First-principles data

r2SCAN gives a (0001)-oriented surface of SnNb$_{4}$C$_{2}$P (P$\bar{6}$m2, no. 187) (top layer Nb, then C) a work function Φ of 4.45 eV. r2SCAN gives wurtzite AlSb (P63mc) a volume per atom of 29.6 A^3/atom. As measured, AlSb (F-43m) has a volume of 28.86 Å³/atom (diffraction). r²SCAN+rVV10 gives non-crystalline 54HfO$_{2}$–24SiO$_{2}$–11TiO$_{2}$–11ZrO$_{2}$ (mol%) (remark: a learned potential made the glass) a harmonic heat capacity at 100 K of 0.140 J g⁻¹ K⁻¹, a harmonic heat capacity at 150 K of 0.214 J g⁻¹ K⁻¹, a harmonic heat capacity at 200 K of 0.273 J g⁻¹ K⁻¹, a harmonic heat capacity at 250 K of 0.319 J g⁻¹ K⁻¹, a harmonic heat capacity at 300 K of 0.354 J g⁻¹ K⁻¹ and a harmonic heat capacity at 400 K of 0.401 J g⁻¹ K⁻¹. r2SCAN predicts that Sc$_{3}$Y$_{2}$Se$_{6}$ (C2/m, no. 12) has an elastic modulus c$_{46}$ of 18.9 GPa. r2SCAN gives VPu$_{3}$Na$_{4}$S$_{8}$ (R$\bar{3}$m, no. 166) a volume per atom of 22.4 A^3/atom. r²SCAN+rVV10 predicts that a (01$\bar{2}$)-oriented surface of GeVTe$_{3}$ (P$\bar{1}$, no. 2) (top layer Te, then Ge) has a mean of the two principal surface stresses (tension positive) of 0.4 N/m. r²SCAN+rVV10 predicts that IrMn$_{3}$Te$_{8}$ (R$\bar{3}$m, no. 166) has a net magnetic moment μ of 0.73 μB per atom. PBEsol gives Al$_{6}$CoGe$_{2}$ (P$\bar{6}$2m, no. 189) (P-62m order with 42% unlike pairs) (remark: doubtful: a label or description may not fit the structure that was computed) a relative energy taking the P$\bar{6}$2m atomic ordering with 50% unlike-species pairs as zero of 153.8 meV/atom.